{"formula": "La3SeS2", "sg": "P-3m1", "xc": "GAM", "density of states within about 0.2 eV of the Fermi level [states/eV per atom]": 1.109}
{"formula": "monoclinic HfO2", "sg": "P2_1/c", "case": "S on the O site paired with an interstitial Li atom", "xc": "PBE0", "remark": "S_O–Li_i(+7) may not be converged; S_O–Li_i(+5) may not be converged; the host may rearrange around S_O–Li_i(+7); a level of S_O–Li_i may be missing", "transition level above valence band (+7/+5) [eV]": 1.06}
{"formula": "LaBr3", "sg": "Cmcm", "xc": "rVV10", "volume [Å³/atom]": 31.2, "experiment": "LaBr3 (P63/m): volume = 30.98 Å³/atom (diffraction)"}
{"formula": "RhGaSn", "sg": "F-43m", "xc": "r2SCAN meta-GGA", "elastic constant (C11) [GPa]": 151, "elastic constant (C12) [GPa]": 101, "elastic constant (C44) [GPa]": 31.1}